DFT-r2SCAN run on Ba12SrAu5 (No. 71) finished: distance to the convex hull = 43 meV/atom, cohesive energy of the solid = 2.85 eV per atom, Fermi-level density of states = 0.89 per eV per atom, γ_band = 37.6 mJ/(mol K²), crystallographic density D_x = 5.30 g cm⁻³, E_form (SOC) = -0.438 eV per atom
r2SCAN+rVV10 run on Ag2RhCl6 (No. 148) finished: distance to the convex hull = 24 meV/atom, cohesive energy of the solid = 2.97 eV per atom, Fermi-level density of states = 0.87 per eV per atom, γ_band = 18.45 mJ/(mol K²), crystallographic density D_x = 4.43 g cm⁻³
DFT-r2SCAN run on Sc2RhAl8 (P4/mmm) finished: distance to the convex hull = 1 meV/atom, cohesive energy of the solid = 4.44 eV per atom, Fermi-level density of states = 0.29 per eV per atom, γ_band = 7.5 mJ/(mol K²), crystallographic density D_x = 3.64 g cm⁻³
r2SCAN+rVV10 run on InSn3Bi (No. 62) finished: distance to the convex hull = 142 meV/atom, cohesive energy of the solid = 2.99 eV per atom, Fermi-level density of states = 0.50 per eV per atom, γ_band = 5.85 mJ/(mol K²), crystallographic density D_x = 7.83 g cm⁻³, E_form (SOC) = 0.127 eV per atom
DFT-r2SCAN run on Pd3Pt3Zn (No. 176) finished: distance to the convex hull = 64 meV/atom, cohesive energy of the solid = 4.58 eV per atom, Fermi-level density of states = 1.28 per eV per atom, γ_band = 21.07 mJ/(mol K²), crystallographic density D_x = 15.4 g cm⁻³, E_form (SOC) = -0.176 eV per atom
DFT-r2SCAN run on NaLi4Pa3Se8 (No. 166) finished: distance to the convex hull = 31 meV/atom, cohesive energy of the solid = 4.45 eV per atom, Fermi-level density of states = 0.41 per eV per atom, γ_band = 15.4 mJ/(mol K²), crystallographic density D_x = 6.00 g cm⁻³, E_form (SOC) = -1.531 eV per atom
r2SCAN+rVV10 run on MnTe2 (P-3m1) finished: distance to the convex hull = 0.0 meV/atom, cohesive energy of the solid = 3.23 eV per atom, Fermi-level density of states = 0.41 per eV per atom, γ_band = 2.91 mJ/(mol K²), crystallographic density D_x = 6.52 g cm⁻³, E_form (SOC) = -0.414 eV per atom; vs observed: MnTe2 (Pa-3): density 6.15 g/cm³ (from lattice constant), formation enthalpy -124.7 kJ/mol, or -0.4308 eV/atom (powder, 298 K, EMF with liquid electrolyte)
DFT-r2SCAN run on PdAu14Ga (Amm2) finished: distance to the convex hull = 35 meV/atom, cohesive energy of the solid = 3.48 eV per atom, Fermi-level density of states = 0.31 per eV per atom, γ_band = 11.5 mJ/(mol K²), crystallographic density D_x = 17.65 g cm⁻³, E_form (SOC) = -0.049 eV per atom
DFT-r2SCAN run on Nb2Pd8As (No. 71) finished: distance to the convex hull = 87 meV/atom, cohesive energy of the solid = 4.76 eV per atom, Fermi-level density of states = 0.47 per eV per atom, γ_band = 12.2 mJ/(mol K²), crystallographic density D_x = 10.61 g cm⁻³
DFT-r2SCAN run on SrMgAg2Zn2 (No. 164) finished: distance to the convex hull = 24 meV/atom, cohesive energy of the solid = 2.26 eV per atom, Fermi-level density of states = 0.40 per eV per atom, γ_band = 5.64 mJ/(mol K²), crystallographic density D_x = 5.85 g cm⁻³
DFT-r2SCAN run on Mg6Cu2Al (No. 71) finished: distance to the convex hull = 82 meV/atom, cohesive energy of the solid = 2.45 eV per atom, Fermi-level density of states = 0.31 per eV per atom, γ_band = 6.57 mJ/(mol K²), crystallographic density D_x = 2.91 g cm⁻³
DFT-r2SCAN run on ordered TiGa1.5Al0.5 (No. 65) finished: distance to the convex hull = 5 meV/atom, cohesive energy of the solid = 4.06 eV per atom, Fermi-level density of states = 0.36 per eV per atom, γ_band = 2.52 mJ/(mol K²), crystallographic density D_x = 5.96 g cm⁻³